Computed values

## rhombohedral WS₂, nanosheet, 2 ML
HSE06@PBE results
remark: doubtful
VBM depth below vacuum: 5.52 eV
experimental value: WS2 (R3m): surface ionisation energy = 5.74 eV (film, 1 layer)

## tetragonal K₂HgTiTe₄ in I4̄2m, -3% biaxial strain parallel to (001)
HSE06 results
calculated direct gap E_g,dir: 2.002 eV

## TaN in P63/mmc
PBEsol results
mean atomic volume: 10.4 Å³ per atom
experimental value: volume = 9.89 Å³/atom (diffraction)

## trigonal BaMg₂Sb₂ in P3̄m1, at 4.5 GPa
LDA (VWN) results
reciprocal of the direction-averaged inverse hole effective mass: 0.230 mₑ

## monoclinic Co₂NBr in C2
r2SCAN+rVV10 results
density ρ: 5.82 g/cc
ΔE vs. competing phases: 257 meV per atom
atomization energy per atom: 4.05 eV per atom
electronic density of states at the Fermi level N(E_F): 0.25 per eV per atom

## trigonal SbPSe₃ in P3
r2SCAN results
mean atomic volume: 28.2 Å³ per atom

## tetragonal Tb₃Ga in I4̄2m, NSP calculation
r2SCAN results
mean atomic volume: 28.2 Å³ per atom

## orthorhombic Ta₂O₅ in Cmmm, -1.5% uniaxial strain parallel to [100]
PBE results
reciprocal of the direction-averaged inverse hole effective mass: 2.232 mₑ
E_strain: 2.597 meV per atom
uniaxial stress σ (positive in tension): -3.733 GPa

## monoclinic Sb₄SeS₃I₄ in Pm
SevenNet-0+D3(BJ) (machine-learned potential) results
mean atomic volume: 29.5 Å³ per atom

## hexagonal VC₂ in P6/mmm, in the VB₂ lattice
PET-OMat-S (machine-learned potential) results
lowest ω_opt(Γ) (< 0 if imaginary): -535.4 cm⁻¹

## tetragonal FeS₁₆ in P4̄
PBE results
net spin moment: 0.00 μ_B/atom

## hexagonal TmPtTl in P6̄2m
PBE results
density ρ: 14.29 g/cc
ΔE vs. competing phases: 107 meV per atom
electronic density of states at the Fermi level N(E_F): 0.77 per eV per atom

## CdTe
PBEsol results
G_H: 14.08 GPa
modulus of elasticity (Hill average): 37.98 GPa
stiffness matrix element C11: 53.15 GPa
stiffness matrix element C12: 36.10 GPa
stiffness matrix element C44: 19.71 GPa
experimental value: shear modulus = 14 GPa (polycrystal, 298 K), Young's modulus = 37 GPa (zincblende), C11 = 53.8 GPa (single crystal, 300 K), C12 = 36.5 GPa (zinc blende), C44 = 19.9 GPa (cubic, single crystal)

## TaW3Mo2N6 in P3m1, -0.8% biaxial strain in the (0001) plane
r2SCAN results
density of states N(E) averaged over approximately E_F ± 0.4 eV: 0.481 states/eV per atom
E_strain: 3.038 meV per atom
direction-averaged in-plane stress σ_ip (positive for tension): -5.505 GPa

## Mn5CoGa2 in Pmm2
r2SCAN results
density ρ: 7.13 g/cc
atomization energy per atom: 3.49 eV per atom
electronic density of states at the Fermi level N(E_F): 0.61 per eV per atom

## rhombohedral Hg₂SeTe in R3m
PET-OMAD-S (machine-learned potential) results
bulk modulus K: 44 GPa